Calculated properties

With r2SCAN+rVV10, we obtain for Y2SbO5 (P21) a mean atomic volume of 13.6 Å³/atom.

With optPBE-vdW, we obtain for Cu2CdGeTe2Se2 (C2) a mean atomic volume of 27.1 Å³/atom.

Calculations on K4CeHo3O8 (R-3m) with r2SCAN+U yield a mean atomic volume of 16.3 Å³/atom.

Calculations on C18H8N4O2 (C2/m) with r2SCAN+D3(BJ) yield a mean atomic volume of 9.6 Å³/atom. Experimentally, it has a volume of 10.04 Å³/atom (296 K, diffraction).

With DFT (r2SCAN), we obtain for ZrTaMnFe (F-43m) a mean atomic volume of 14.9 Å³/atom.

With PET-MAD-S 1.6 (machine-learned potential), we obtain for BeAg2GeS4 (I-4) a mean atomic volume of 19.8 Å³/atom.

With r2SCAN+rVV10, we obtain for LiSn2Br6 (Pnnm) a mean atomic volume of 30.6 Å³/atom.

With r2SCAN+rVV10, we obtain for Ba8O7 (P4/mmm) a mean atomic volume of 22.6 Å³/atom.

Calculations on LaScAl2O6 (P4/mmm) (under 3 GPa) with r2SCAN+rVV10 yield a mean atomic volume of 9.9 Å³/atom.

With rev-vdW-DF2, we obtain for WAs2 (I4/mcm) a mean atomic volume of 17.2 Å³/atom.

With DFT (r2SCAN), we obtain for Ca2Ag5Ga2 (P4/mmm) a mean atomic volume of 20.5 Å³/atom.

Calculations on Be2PoTe (P-4m2) with HSE06+D3 yield a mean atomic volume of 22.4 Å³/atom.

Calculations on Hf5N4 (I4/m) with DFT (r2SCAN) yield a mean atomic volume of 12.8 Å³/atom.

Calculations on Sc3MgC4 (Immm) with DFT (r2SCAN) yield a mean atomic volume of 14.2 Å³/atom.

With DFT-PBEsol, we obtain for Nb5Cr (Cmmm) a mean atomic volume of 16.5 Å³/atom.

With DFT (r2SCAN), we obtain for Ac3RuO8 (C2/m) a mean atomic volume of 15.1 Å³/atom.

Calculations on BaAgAsTe3 (P2_1/m) with r2SCAN+rVV10 yield a mean atomic volume of 30.5 Å³/atom.

Calculations on PtZn4 (I4/m) with DFT (r2SCAN) yield a mean atomic volume of 14.0 Å³/atom.

Calculations on EuNiGe2 (Cmcm) with DFT (r2SCAN) yield a mean atomic volume of 18.7 Å³/atom.

With DFT (r2SCAN), we obtain for Cu2SiSe3 (Cmc21) a mean atomic volume of 20.7 Å³/atom.

With r2SCAN+rVV10, we obtain for In2TeS4 (I4/m) a mean atomic volume of 25.6 Å³/atom.

Calculations on La3Ni4Al4 (I-43m) with DFT (r2SCAN) yield a mean atomic volume of 19.2 Å³/atom.

Calculations on In5Ga2AsSb6 (R3m) with DFT (r2SCAN) yield a mean atomic volume of 32.4 Å³/atom.

With DFT (r2SCAN), we obtain for Ca2Pd3Al (R-3m) a mean atomic volume of 18.9 Å³/atom.